Calculated properties

DFT-r2SCAN predicts that ThNi2Al3 in P6/mmm has a states at the Fermi level of 0.41 per eV per atom.
r2SCAN shifted to the HSE06 gap + SOC gives rhombohedral RbSb(SO<sub>4</sub>)<sub>2</sub> in R32 a refractive index at 589 nm (across c) of 1.78 and a refractive index at 589 nm (along c) of 1.80.
DFT-HSE06 gives cubic Rb<sub>2</sub>SrMnBr<sub>6</sub> in Fm-3m a calculated least direct gap of 4.94 eV.
DFT-r2SCAN gives orthorhombic Hf<sub>5</sub>Ru<sub>6</sub>Zn in Immm a states at the Fermi level of 0.39 per eV per atom.
DFT-r2SCAN gives Sr3Ge2Si2 in Immm a shear modulus of 33.0 GPa, a Young's modulus of 80.3 GPa, a Poisson ratio of 0.22, a density of 4.21 g/cm³, a hydrostatic bulk modulus of 47.4 GPa and a universal anisotropy index of 0.15.
r2SCAN+rVV10 predicts that C8H8BF2LiN2O4 in P21/m has an elastic constant (C44) of 9.5 GPa, an elastic constant (C55) of 9.8 GPa, an elastic constant (C66) of 10.4 GPa, an elastic constant (C15) of -1.7 GPa, an elastic constant (C25) of -0.8 GPa and an elastic constant (C35) of 0.9 GPa.
r2SCAN+U+rVV10 gives monoclinic NaMn<sub>5</sub>Br<sub>12</sub> in C2/m a bulk modulus of 20 GPa.
r2SCAN+rVV10 predicts that MoSe<sub>2</sub>(0001) on top of LaOF(001) has a work of separation of 0.281 J/m², a shortest distance across of 2.97 Å and an interface dipole of -0.582 eV.
DFT-r2SCAN gives Ru2CuPtO8 in Immm (-1.5% biaxial strain in the (100) plane) (remark: without LO-TO splitting) a highest zone-center phonon of 770 cm-1.
DFT-r2SCAN gives tetragonal SrMg<sub>2</sub>V<sub>2</sub>O<sub>8</sub> in I4<sub>1</sub>cd a mean Bader basin volume (Sr) of 17.3 Å³, a mean Bader basin volume (Mg) of 4.6 Å³, a mean Bader basin volume (V) of 7.3 Å³ and a mean Bader basin volume (O) of 14.6 Å³.
DFT-PBEsol predicts that tetragonal KLiCrO<sub>4</sub>(100) surface in I-4 (5.5 Å slab) has a surface electron affinity of 2.73 eV.
r2SCAN shifted to the HSE06 gap gives rhombohedral Y<sub>6</sub>TeO<sub>12</sub> in R-3 a refractive index at long wavelengths of 1.91, an electronic permittivity of 3.65, a refractive index at 589 nm of 1.94, a birefringence at long wavelengths of 0.025, a birefringence at 589 nm of 0.026 and a Abbe number of 46.
r2SCAN+rVV10 predicts that a neutral Ag vacancy in Mg9AgIn2 in P4/mmm (48-atom cell, from the pure elements) (remark: doubtful: it includes the strain energy of another functional's geometry) has a formation energy of 1.18 eV.
DFT-r2SCAN predicts that EuBi2S4 in Pnma has an energy above hull of 20 meV/atom, a cohesive energy of 3.65 eV/atom, a density of 6.69 g/cm³ and a formation energy with spin-orbit coupling of -0.917 eV/atom.
DFT-r2SCAN gives Cu6AuSi in P-6m2 an absorption of a small sphere in water (400 to 700 nm) of 19 μm²/μm³ and an absorption of a small sphere in water (700 to 1350 nm) of 2.5 μm²/μm³.
DFT-r2SCAN gives monoclinic Y<sub>4</sub>Mg<sub>3</sub>Ru<sub>2</sub> in P2/m a wavelength (dip in reflectance) of 400 nm and a reflectance (dip in reflectance) of 48 %.
HSEsol predicts that tetragonal ErVO<sub>4</sub> (erbium orthovanadate) in I4<sub>1</sub>/amd has a bulk modulus of 157 GPa. Measurements on it find a bulk modulus of 134 GPa (single crystal, single-crystal XRD in helium).
DFT-HSE06 gives trigonal Pd<sub>2</sub>TeSe<sub>6</sub> in P-31m a calculated layer band gap of 0.69 eV.
DFT-r2SCAN gives tetragonal Ba<sub>2</sub>PdGa<sub>3</sub>Al<sub>4</sub> in P-4m2 an electrons per atom (filled shells, Ga 4p) of 2.6, a band centre from the Fermi level (filled shells, Ga 4p) of -2.74 eV, an electrons per atom (filled shells, Al 3p) of 2.2 and a band centre from the Fermi level (filled shells, Al 3p) of -3.12 eV.
DFT-r2SCAN predicts that monoclinic Zr<sub>2</sub>AuGa<sub>3</sub> in Cm has a colour CIELAB (L*) of 76, a colour CIELAB (a*) of -1, a colour CIELAB (b*) of 0.00 and a colour CIELAB (C*) of 1.
DFT-r2SCAN gives La3EuHf4O14 in R-3m a volume of 14.0 Å³/atom.
r2SCAN+rVV10 predicts that monoclinic C<sub>14</sub>H<sub>12</sub>N<sub>2</sub>O<sub>6</sub>Zn in C2/c has a mean Bader basin volume (N) of 13.6 Å³, a mean Bader basin volume (H) of 4.4 Å³, a mean Bader basin volume (Zn) of 10.4 Å³, a mean Bader basin volume (C) of 9.8 Å³ and a mean Bader basin volume (O) of 15.5 Å³.
DFT-PBEsol predicts that molybdenum at the hafnium position (Mo<sub>Hf</sub>) (next to 6 N) in trigonal HfNbCN in P3m1 (25% Mo-doped) has a density of states within about 0.4 eV of the Fermi level of 0.397 states/eV per atom.
HSE12s predicts that Ni3Fe3Cu2 in Cmmm (remark: doubtful: the cell isn't fully relaxed) has a volume of 12.9 Å³/atom.
MACE-MPA-0 (machine-learned potential) gives cubic PtPN in P2<sub>1</sub>3 a shear modulus (Hill average) of 40.85 GPa, a Young's modulus (Hill average) of 111.2 GPa, a highest zone-centre vibration of the computed cell of 469.0 cm⁻¹, an energy of mixing from PtN2 and PtP2 in the Pa-3 structure of 69.42 meV/atom, a Poisson's ratio (Hill average) of 0.361 and a longitudinal speed of sound in a polycrystal of 4.257 km/s.
DFT-r2SCAN predicts that tetragonal HfPt<sub>7</sub> in I4/mmm has a formation energy of -0.59 eV/atom.
DFT-r2SCAN predicts that Ca6Sn2Ge in P-62m has a rms displacement at 298 K (Ca, c) of 0.118 Å, a rms displacement at 298 K (Ca, perpendicular to c) of 0.117 Å, a rms displacement at 298 K (Sn, c) of 0.120 Å, a rms displacement at 298 K (Sn, perpendicular to c) of 0.099 Å, a rms displacement at 298 K (Ge, c) of 0.090 Å and a rms displacement at 298 K (Ge, perpendicular to c) of 0.120 Å.
DFT-r2SCAN gives a neutral nickel-on-ruthenium antisite (Ni<sub>Ru</sub>) in rhombohedral Sc<sub>2</sub>Ru<sub>3</sub>Ni in R-3m (24-site supercell) a mean outward shift of the defect site's first shell of neighbours of -0.024 Å and a largest shift of a host atom of 0.040 Å.
DFT-r2SCAN gives Zr2Ru5B4 in Pbam a states at the Fermi level of 0.36 per eV per atom.
DFT-r2SCAN gives monoclinic Sr<sub>2</sub>Pd<sub>6</sub>As in C2/m a mean Bader basin volume (Sr) of 17.1 Å³, a mean Bader basin volume (Pd) of 20.0 Å³ and a mean Bader basin volume (As) of 17.7 Å³.
SCAN predicts that rhombohedral Ni<sub>3</sub>Ge<sub>4</sub> in R-3m has a density of states within about 0.2 eV of the Fermi level of 0.337 states/eV per atom.
r2SCAN+rVV10 predicts that SiO<sub>2</sub>(001) [P4<sub>1</sub>2<sub>1</sub>2] on top of NaN<sub>3</sub>(01-12) has a work of separation of 1.18 J/m², a shortest distance across of 1.78 Å and an interface dipole of 2.82 eV.